Simulation summary

Crystal, Symmetry, Theory, Remark, Result, experiment
orthorhombic Rb3CrI5Cl, #38, r2SCAN+rVV10, -, largest site-resolved magnetic moment 2.90 Bohr magnetons; net magnetization 0.00 T; energy gain of the FM state over the most stable alternative spin configuration -9 meV per magnetic atom, -
tetragonal NaCoNiAs2, #119, r²SCAN, -, largest site-resolved magnetic moment 1.38 Bohr magnetons; net magnetization 0.00 T; Fermi-level spin polarization magnitude 0.0 %; energy gain of the FM state over the most stable alternative spin configuration -3 meV per magnetic atom, -
monoclinic CuCl2 (copper(II) chloride), #9, r2SCAN+rVV10, -, largest site-resolved magnetic moment 0.57 Bohr magnetons; net magnetization 0.00 T; energy gain of the FM state over the most stable alternative spin configuration -3 meV per magnetic atom, "CuCl2 (monoclinic layered, C2/m): ordered moment 0.5 μB (for Cu, 2 K, neutron powder diffraction)"
tetragonal NaNiF4, #140, r2SCAN+U, the magnetic order is undecided, largest site-resolved magnetic moment 0.97 Bohr magnetons; net magnetization 0.17 T; energy gain of the FM state over the most stable alternative spin configuration 0.0 meV per magnetic atom, -
PuSiO4, I41/amd, r²SCAN, -, largest site-resolved magnetic moment 3.61 Bohr magnetons, -
trigonal FeRuCl6, #149, r2SCAN+U+rVV10, -, largest site-resolved magnetic moment 4.00 Bohr magnetons; net magnetization 0.00 T; energy gain of the FM state over the most stable alternative spin configuration -9 meV per magnetic atom, -
tetragonal Ca4EuO5, #139, r²SCAN, the magnetic order is undecided, largest site-resolved magnetic moment 6.58 Bohr magnetons; net magnetization 0.57 T; Fermi-level spin polarization magnitude 95 %; energy gain of the FM state over the most stable alternative spin configuration 0.0 meV per magnetic atom, -
tetragonal Cu2PO4, #121, r²SCAN, -, largest site-resolved magnetic moment 0.39 Bohr magnetons; net magnetization 0.14 T; Fermi-level spin polarization magnitude 100 %; energy gain of the FM state over the most stable alternative spin configuration 7 meV per magnetic atom, -
monoclinic Cs4Fe3I5O24, #10, r2SCAN+U, the magnetic order is undecided, largest site-resolved magnetic moment 3.97 Bohr magnetons; net magnetization 0.10 T; Fermi-level spin polarization magnitude 16 %; energy gain of the FM state over the most stable alternative spin configuration -52 meV per magnetic atom, -
orthorhombic K2Mn4GeTe3, #38, r2SCAN+rVV10, -, largest site-resolved magnetic moment 4.02 Bohr magnetons; net magnetization 0.00 T; energy gain of the FM state over the most stable alternative spin configuration -358 meV per magnetic atom, -
Ca2Fe3O8, P-1, r²SCAN, -, largest site-resolved magnetic moment 3.03 Bohr magnetons; net magnetization 0.00 T; energy gain of the FM state over the most stable alternative spin configuration -164 meV per magnetic atom, -
tetragonal Mn2OsPdSb2, #115, PBE, -, largest site-resolved magnetic moment 3.40 Bohr magnetons; net magnetization 0.63 T; Fermi-level spin polarization magnitude 21 %; energy gain of the FM state over the most stable alternative spin configuration 12 meV per magnetic atom, -
Y2MnFeO7, Imma, r2SCAN+U, the magnetic order is undecided, largest site-resolved magnetic moment 3.74 Bohr magnetons; net magnetization 0.09 T; Fermi-level spin polarization magnitude 100 %; energy gain of the FM state over the most stable alternative spin configuration -4.4 meV per magnetic atom, -
Li3Ni2MnO6, C2, r2SCAN+U, -, largest site-resolved magnetic moment 2.68 Bohr magnetons; net magnetization 0.70 T; energy gain of the FM state over the most stable alternative spin configuration 5 meV per magnetic atom, -
monoclinic Cs3Mn2Cl9, #8, r2SCAN+U+rVV10, -, largest site-resolved magnetic moment 3.73 Bohr magnetons; net magnetization 0.00 T; energy gain of the FM state over the most stable alternative spin configuration -2 meV per magnetic atom, -
hexagonal TiMnSi, #189, r²SCAN, -, largest site-resolved magnetic moment 3.07 Bohr magnetons; net magnetization 0.67 T; Fermi-level spin polarization magnitude 29 %, -
rhombohedral Fe2CrO3F3, #148, r2SCAN+U, the magnetic order is undecided, largest site-resolved magnetic moment 4.01 Bohr magnetons, -
tetragonal Np2Co2In, #127, r²SCAN, -, largest site-resolved magnetic moment 3.44 Bohr magnetons; net magnetization 0.73 T; Fermi-level spin polarization magnitude 56 %, -
orthorhombic Ba2VO2(PO4), #63, r2SCAN+U, -, largest site-resolved magnetic moment 1.54 Bohr magnetons; net magnetization 0.00 T; energy gain of the FM state over the most stable alternative spin configuration -10 meV per magnetic atom, -
Ruddlesden–Popper Sr3V2O7, #139, r2SCAN+U, -, largest site-resolved magnetic moment 0.75 Bohr magnetons; net magnetization 0.00 T; energy gain of the FM state over the most stable alternative spin configuration -35 meV per magnetic atom, -
orthorhombic VCoH, #51, r²SCAN, -, largest site-resolved magnetic moment 1.15 Bohr magnetons; net magnetization 0.00 T; Fermi-level spin polarization magnitude 0.0 %; energy gain of the FM state over the most stable alternative spin configuration -13 meV per magnetic atom, -
Co3Ni2Cu, P-3m1, r2SCAN+rVV10, the magnetic order is undecided, largest site-resolved magnetic moment 1.97 Bohr magnetons; net magnetization 1.23 T; Fermi-level spin polarization magnitude 66 %; energy gain of the FM state over the most stable alternative spin configuration 1 meV per magnetic atom, -
RbBaUTe3, C2/m, PBE, -, largest site-resolved magnetic moment 2.78 Bohr magnetons; net magnetization 0.00 T; energy gain of the FM state over the most stable alternative spin configuration -5 meV per magnetic atom, -
Zr2TiI6, P-3m1, r2SCAN+rVV10, -, largest site-resolved magnetic moment 1.51 Bohr magnetons; net magnetization 0.00 T; Fermi-level spin polarization magnitude 0.0 %; energy gain of the FM state over the most stable alternative spin configuration -106 meV per magnetic atom, -